Simulation summary

hexagonal Ho (10$\bar{1}$0)/cubic ZnS (100); r²SCAN+rVV10; minimum distance across the interface d$_{min}$ 2.70 angstrom; interface dipole -2.57 eV
tetragonal CaMg$_8$Ag$_4$ (I4/mmm, #139); DFT (r2SCAN); bare intraband plasma frequency ħω_p 5.18 eV; lowest principal unscreened plasma frequency 5.05 eV; lowest plasmon energy 9.34 eV; plasmonic figure of merit −ε′/ε″ at 633 nm 1.9; solar absorptance of an opaque sample 18 %; luminous transmittance of a 10 nm thick film 37 %
monoclinic C$_4$H$_2$O$_4$Pb (P2$_1$/c, #14); r²SCAN+rVV10; incompressibility 22 GPa
double perovskite cesium sodium iron chloride; DD-r²SCANH; theoretical largest spacing between adjacent energy levels near the Fermi level 4.614 eV; theoretical occupied-unoccupied gap 4.614 eV; maximum local spin moment 4.289 μB [experiment: band gap 2.48 eV (cubic ordered double perovskite, single crystal, 90 K, optical absorption), ordered moment 3.4 μB (for Fe, 1.5 K, neutron powder diffraction)]